| crystal | space group | method | formation enthalpy [eV/atom] | experimental value |
|---|---|---|---|---|
| SrPt2P3 | P21/c | r²SCAN | -0.99 | - |
| trigonal TiNbGaC | P-3m1, No. 164 | HSE | -0.80 | - |
| Cu3SbSe4 | I-42m | DFT-LDA | -0.16 | formation enthalpy = -178 kJ/mol (at 298 K, by electromotive force measurements) |
| tetragonal Ba<sub>4</sub>PbBr<sub>10</sub> | I4/m, No. 87 | HSE | -2.21 | - |